compound  space group  system  theory  remark  result  experimental value
Ba1 H6 Ru1 Zn1  P312, no. 149  -  HSE06  -  calculated energy band gap 2.06 eV  -
Al5 Ru8 Ti3  I4mm, no. 107  neutral aluminum vacancy (site 5 of 5), 32-atom cell  r2SCAN  -  density of states within about 0.4 eV of the Fermi energy 0.746 states/eV per atom  -
Ba2 Na1 O9 Ta3  P-3m1, no. 164  nitrogen replacing oxygen (4-fold site), 1 in 18  HSE06  -  energy of substitution 2.32 eV  -
Fe1 Mn1 P2 Pa1  I-4m2, no. 119  -  r2SCAN  -  DOS at the Fermi level 0.40 per eV per atom  -
rhombohedral graphite (C)  R-3m, no. 166  -  GFN1-xTB (tight binding)  -  lowest optical phonon frequency at Γ (imaginary shown as negative) 763.8 1/cm  -
Au1 Pd1 Pt1 Zn3 Zr3  P-6, no. 174  -  r2SCAN  -  resistivity–mean free path product along the worst axis 31.2 ×10⁻¹⁶ Ω m²  -
Co7 Y2 (0001) surface  R-3m, no. 166  terminated by a half layer of Co over Y  r2SCAN  -  specific surface energy 1.57 J/m²  -
O3 Pb2  P21/c, no. 14  -  revPBE  -  E_form -0.81 eV per atom  formation enthalpy -491.7 kJ/mol (298 K)
ordered Cs0.5K0.5I  P4/mmm, no. 123  -  r2SCAN  -  E_form -1.71 eV per atom  -
BaCuIrO6  C2  -  r2SCAN  -  elastic constant C44 21.3 GPa; elastic constant C55 32.7 GPa; elastic constant C66 30.7 GPa; elastic constant C15 12.9 GPa; elastic constant C25 -17.8 GPa; elastic constant C35 3.8 GPa  -
Ge1 O6 Si2  C2/c, no. 15  at 300 K  r2SCAN  -  v_median of heat-carrying phonons 3.0 km s⁻¹  -
Hg1 I1  I4/mmm, no. 139  at 0.5 GPa  LDA  -  calculated energy band gap 1.39 eV  Hg1 I1 (I4/mmm): band gap 2.37 eV (at 300 K, by optical absorption, on a single crystal)
GaSnO2  P63/mmc  -  r2SCAN+rVV10  -  magnetic moment per atom 0.00 μB/atom  -
Cu2TlBSe4  I-4  -  SOGGA11-X  -  calculated energy band gap 2.60 eV  -
Ca1 Ge1 Sr1  P31m, no. 157  barium replacing strontium, 1 in 9  HSE06  -  energy of substitution 0.07 eV  -
Mg6 N1 Si2 (111) surface  Fm-3m, no. 225  19.5 Å film  HSE06  -  work function 3.98 eV  -
Ba1 Np1 O6 Ti1  P-31c, no. 163  -  r2SCAN shifted to the HSE06 gap  -  RI at 589 nm (polarization ⊥ c) 2.15; refractive index for 589 nm light polarised parallel to the c-axis 1.94  -
Cu1 Hg1 In1 Te3  Cm, no. 8  -  r2SCAN + SOC  The undoped crystal's own electrons and holes change the coefficient by 10 μV/K or more up to 10¹⁹ per cm³ at 300 K, up to 10¹⁹ at 600 K and up to 10²⁰ at 900 K, and the second set's often at heavier doping and lower temperature too. Those values, of which some even have their sign reversed, hang on the gap, and on giving electrons and holes the same relaxation time. r2SCAN usually makes a gap too narrow. HSE06 gives these bands a gap of 0.34 eV  intrinsic thermopower along the third most conductive direction at room temperature -102 μV/K; intrinsic thermopower along the third most conductive direction at 600 K -96 μV/K; intrinsic thermopower along the third most conductive direction at 900 K -100 μV/K  -
SrSnCl4  I-4m2  -  r2SCAN + SOC  -  spin splitting of the valence band 0.00 meV; conduction-band spin splitting 9 meV; CB spin-splitting coefficient α 0.28 eV Å  -
2H-NbSe2  -  -  r2SCAN+rVV10  -  magnetic moment per atom 0.29 μB/atom  -
MoSi2-type Au2Al  -  +1.6% uniaxial strain along [110], other dimensions held  PBEsol  -  lowest optical phonon frequency at Γ (imaginary shown as negative) 83.20 1/cm  -
Ba2 Hf1 Nb1 O6  Fm-3m, no. 225  -  PBEsol  -  shear modulus μ 96 GPa; E-modulus 245 GPa  -
Fe8 Ni1  I4/mmm, no. 139  -  r2SCAN  -  Fe 3d partial density of states at the Fermi level per eV per Fe atom 0.35; Ni 3d partial density of states at the Fermi level per eV per Ni atom 0.19  -
Ag5 Ca1 Mg4  P4/mmm, no. 123  -  r2SCAN  -  average volume per atom 19.4 Å³/atom  -
melt-quenched amorphous Ge22Sb14Se59Sn5  -  -  r2SCAN+rVV10  a learned potential made the glass; its conductivities tend to be high  k_min(300 K) in the Cahill-Pohl model 0.28 W m-1 K-1; high-T Cahill-Watson-Pohl minimum thermal conductivity 0.28 W m-1 K-1; v_L 2.35 km s⁻¹; shear wave velocity 1.25 km s⁻¹  -
Ni3 Pt7  P-1, no. 2  -  r2SCAN  -  distance between the nearest nickel and platinum atoms 2.57 angstrom; closest Pt–Pt contact distance 2.64 angstrom  -
Ti4ZrC4  I4/m  -  PET-MAD-S 1.6 (machine-learned potential)  -  arithmetic mean of the Voigt and Reuss shear moduli 122.4 GPa; polycrystalline Young's modulus (Hill) 299.9 GPa; second-order elastic constant C11 360.0 GPa; second-order elastic constant C12 80.51 GPa; second-order elastic constant C13 94.21 GPa; second-order elastic constant C33 380.8 GPa  -
Na2PuSe2S  C2/m  -  r2SCAN  -  E_form -1.60 eV per atom  -
Ag1 Bi2 Se4  C2/m, no. 12  -  r2SCAN+rVV10  -  elastic constant C44 16.6 GPa; elastic constant C55 13.4 GPa; elastic constant C66 5.0 GPa; elastic constant C15 -6.3 GPa; elastic constant C25 -5.7 GPa; elastic constant C35 -11.2 GPa  -
melt-quenched amorphous C0.48H0.27B0.25 (ρ = 2.213 g/cm³)  -  -  r2SCAN+rVV10  a learned potential made the glass; the glass is under strong stress; this method failed its lab check; its conductivities tend to be low  Allen–Feldman (AF) thermal conductivity at room temperature 1.42 W m-1 K-1; thermal diffusivity at room temperature 0.654 mm²/s  -
Pt2Ge3  Pnma  (001) surface, ending in Ge over Ge and Ge  r2SCAN  -  specific surface energy 1.10 J/m²  -
Bi1 Li4 S8 Y3  R-3m, no. 166  -  HSE06  -  calculated energy band gap 2.82 eV  -